First-principles data

With DFT (r2SCAN), we obtain for Sb substituting for Zn in Cs2MgZnF6 in Fm-3m (1 in 4) an a of 8.545 Å, an average nearest-neighbor distance at the 6-coordinate dopant site of 2.368 Å and a change in average atomic volume of 5.173 %.

Calculations on Ni2PdCo2 in No. 107 with DFT (LDA) yield an a of 2.506 Å, a c-axis lattice parameter of 17.47 Å, a ρ_calc of 10.34 g/cm³, a mean NN distance of 2.428 Å and a shortest interatomic contact of 2.392 Å.

Measurements on Ni2ZrSi2 (I4/mmm) find a = 3.75, c = 9.68 Å (diffraction). Calculations on Ni2ZrSi2 in No. 139 with DFT (PBEsol) yield an a of 3.732 Å, a c-axis lattice parameter of 9.635 Å, a ρ_calc of 6.552 g/cm³ and a mean NN distance of 2.374 Å.

In experiments on unstrained Zr2N2S (P-3m1), a = 3.605, c = 6.421 Å (powder, diffraction). Calculations on α-Zr2N2S (+1% biaxial strain in the (0001) plane) with DFT (PBEsol) yield an a of 3.629 Å, a c-axis lattice parameter of 6.321 Å, a ρ_calc of 5.586 g/cm³, a mean NN distance of 2.273 Å, a shortest center-to-vertex distance in the N coordination polyhedron of 2.140 Å and a maximum first-shell N–neighbour separation r_max of 2.150 Å.

When GeTe (R3m) at ambient pressure is measured, the density is 6.2 g/cm³ (approximate). When GeTe (rhombohedrally distorted NaCl type, R3m) at ambient pressure is measured, a = 4.19, c = 10.6 Å. Calculations on α-GeTe (at 4.5 GPa) with DFT (PBEsol) yield an a of 4.077 Å, a c-axis lattice parameter of 10.08 Å, a ρ_calc of 6.877 g/cm³, a mean NN distance of 2.810 Å, a shortest center-to-vertex distance in the Ge coordination polyhedron of 2.810 Å and a maximum first-shell Ge–neighbour separation r_max of 2.978 Å.

Calculations on ScAlN2 in P4/mmm (+2.4% uniaxial strain along [110]) with DFT (PBEsol) yield an a of 3.063 Å, a c-axis lattice parameter of 4.285 Å, a ρ_calc of 4.129 g/cm³, a mean NN distance of 2.135 Å, a shortest center-to-vertex distance in the Al coordination polyhedron of 2.135 Å and a maximum first-shell Al–neighbour separation r_max of 2.197 Å.

Experimentally, CaSi (Cmcm) has a = 4.59, b = 10.795, c = 3.91 Å (diffraction, on the paper's own axes). Experimentally, CaSi (orthorhombic, Cmcm) at ambient pressure has a density of 2.39 g/cm³ (298 K). With DFT (PBEsol), we obtain for CrB-type CaSi in Cmcm (at 4 GPa) an a of 4.367 Å, a length of lattice vector b of 10.43 Å, a c-axis lattice parameter of 3.798 Å, a ρ_calc of 2.617 g/cm³, a mean NN distance of 2.691 Å and a shortest center-to-vertex distance in the Ca coordination polyhedron of 2.986 Å.

Calculations on MoVTaC2 in No. 160 with DFT (PBEsol) yield an a of 3.023 Å, a c-axis lattice parameter of 21.30 Å, a ρ_calc of 10.40 g/cm³ and a mean NN distance of 2.099 Å.

With DFT (PBEsol), we obtain for ScInN2 in P4/mmm an a of 3.214 Å, a c-axis lattice parameter of 4.600 Å, a ρ_calc of 6.564 g/cm³, a mean NN distance of 2.272 Å, a shortest center-to-vertex distance in the N coordination polyhedron of 2.272 Å and a maximum first-shell N–neighbour separation r_max of 2.300 Å.

With DFT (PBEsol), we obtain for SnGe2Si3N8 in Pm an a of 7.867 Å, a length of lattice vector b of 3.045 Å and a c-axis lattice parameter of 7.996 Å.

With DFT (PBEsol), we obtain for CuCoRu2 in No. 47 (+1.5% biaxial strain in the (001) plane) (remark: doubtful) an a of 2.603 Å, a length of lattice vector b of 3.728 Å, a c-axis lattice parameter of 5.053 Å, a ρ_calc of 10.99 g/cm³, a mean NN distance of 2.505 Å and a shortest center-to-vertex distance in the Co coordination polyhedron of 2.527 Å.

Measurements on SrO (Fm-3m) find a = 5.14 Å (rock salt, 298 K) and a density of 5.1 g/cm³ (cubic, 298 K). With DFT (PBEsol), we obtain for rock-salt SrO in No. 225 an a of 5.134 Å, a ρ_calc of 5.086 g/cm³, a mean NN distance of 2.567 Å and a mean bond length at the Sr site for 6-fold coordination of 2.567 Å.

In the lab, Li2S (Fm-3m) shows a = 5.71 Å (fluorite, X-ray diffraction) and a density of 1.63 g/cm³ (fluorite, X-ray). With DFT (PBEsol), we obtain for antifluorite Li2S an a of 5.654 Å, a ρ_calc of 1.688 g/cm³, a mean NN distance of 2.448 Å and a mean bond length at the S site for 8-fold coordination of 2.448 Å.

In experiments on AlNb2C (P63/mmc), a = 3.1, c = 13.8 Å (MAX phase) and the density is 6.44 g/cm³ (ceramic). Calculations on AlNb2C MAX phase with DFT (PBEsol) yield an a of 3.091 Å, a c-axis lattice parameter of 13.85 Å, a ρ_calc of 6.516 g/cm³, a mean NN distance of 2.341 Å, a shortest center-to-vertex distance in the C coordination polyhedron of 2.169 Å and a maximum first-shell C–neighbour separation r_max of 2.169 Å.

Experimentally, unstrained TiB2 (hexagonal, P6/mmm) has a = 3.03, c = 3.229 Å. Experimentally, unstrained TiB2 (hexagonal, hP3, P6/mmm) has a density of 4.5 g/cm³. Calculations on AlB2-type TiB2 in P6/mmm (-3% biaxial strain in the (0001) plane) with DFT (PBEsol) yield an a of 2.927 Å, a c-axis lattice parameter of 3.231 Å, a ρ_calc of 4.814 g/cm³, a mean NN distance of 1.906 Å, a shortest center-to-vertex distance in the B coordination polyhedron of 1.690 Å and a maximum first-shell B–neighbour separation r_max of 1.690 Å.

Calculations on Al2GaN3 in No. 156 (-2% biaxial strain in the (0001) plane) with DFT (PBEsol) yield an a of 3.063 Å, a c-axis lattice parameter of 7.718 Å, a ρ_calc of 4.389 g/cm³, a mean NN distance of 1.885 Å, a shortest center-to-vertex distance in the Al coordination polyhedron of 1.878 Å and a maximum first-shell Al–neighbour separation r_max of 1.892 Å.

With DFT (PBEsol), we obtain for LaYO3 in P3m1 an a of 3.779 Å, a c-axis lattice parameter of 5.912 Å, a ρ_calc of 6.263 g/cm³, a mean NN distance of 2.308 Å, a shortest center-to-vertex distance in the Y coordination polyhedron of 2.204 Å and a maximum first-shell Y–neighbour separation r_max of 2.227 Å.

In the lab, CdSe (P63mc) shows a = 4.3 Å (hexagonal, point group 6mm, single crystal) and a density of 5.66 g/cm³ (cadmoselite, wurtzite type, X-ray density). Calculations on wurtzite CdSe in P63mc with DFT (PBEsol) yield an a of 4.307 Å, a c-axis lattice parameter of 7.031 Å, a ρ_calc of 5.627 g/cm³, a mean NN distance of 2.636 Å and a closest interatomic contact involving cadmium of 2.636 Å.

In experiments on GaN (P63mc), a = 3.18, c = 5.17 Å (hexagonal, 300 K) and the density is 6.1 g/cm³ (298 K). Calculations on GaN with DFT (PBEsol) yield an a of 3.183 Å, a c-axis lattice parameter of 5.186 Å, a ρ_calc of 6.113 g/cm³, a mean NN distance of 1.946 Å, a shortest center-to-vertex distance in the Ga coordination polyhedron of 1.946 Å and a maximum first-shell Ga–neighbour separation r_max of 1.953 Å.

In the lab, Ti2CS (P63/mmc) shows a = 3.209, c = 11.21 Å (Ti4C2S2 type, 298 K) and a density of 4.62 g/cm³ (211 MAX phase). Calculations on Ti2CS in P63/mmc with DFT (PBEsol) yield an a of 3.166 Å, a c-axis lattice parameter of 11.14 Å, a ρ_calc of 4.801 g/cm³ and a mean NN distance of 2.224 Å.

Calculations on SnSi6Ge7 in No. 8 with DFT (PBE) yield an a of 6.959 Å, a length of lattice vector b of 4.018 Å and a c-axis lattice parameter of 23.12 Å.

Measurements on unstrained Mg2Si (C1, Fm-3m) find a = 6.3 Å. Measurements on unstrained Mg2Si (fluorite, Fm-3m) find a density of 1.94 g/cm³ (293 K). With DFT (r2SCAN), we obtain for Mg2Si in Fm-3m (+1.2% uniaxial strain along [111]) an a of 6.345 Å, a ρ_calc of 1.994 g/cm³, a mean NN distance of 2.740 Å, a shortest center-to-vertex distance in the Mg coordination polyhedron of 2.740 Å, a maximum first-shell Mg–neighbour separation r_max of 2.770 Å and a ⟨ε⊥⟩ of -0.192 %.

As measured, unstrained ZnS (wurtzite 2H, P63mc) has a density of 4.09 g/cm³ (X-ray density). As measured, unstrained ZnS (wurtzite, P63mc) has a = 3.82, c = 6.26 Å (300 K). Calculations on wurtzite ZnS in P63mc (-0.8% biaxial strain in the (0001) plane) with DFT (PBEsol) yield an a of 3.751 Å, a c-axis lattice parameter of 6.237 Å, a ρ_calc of 4.259 g/cm³, a mean NN distance of 2.309 Å, a shortest center-to-vertex distance in the Zn coordination polyhedron of 2.309 Å and a maximum first-shell Zn–neighbour separation r_max of 2.318 Å.

As measured, AuLaGe (P63mc) has a = 4.462, c = 8.161 Å (diffraction). Calculations on AuLaGe in No. 186 with DFT (r2SCAN) yield an a of 4.487 Å, a c-axis lattice parameter of 8.233 Å, a ρ_calc of 9.451 g/cm³, a mean NN distance of 2.804 Å, a shortest center-to-vertex distance in the Ge coordination polyhedron of 2.604 Å and a maximum first-shell Ge–neighbour separation r_max of 2.604 Å.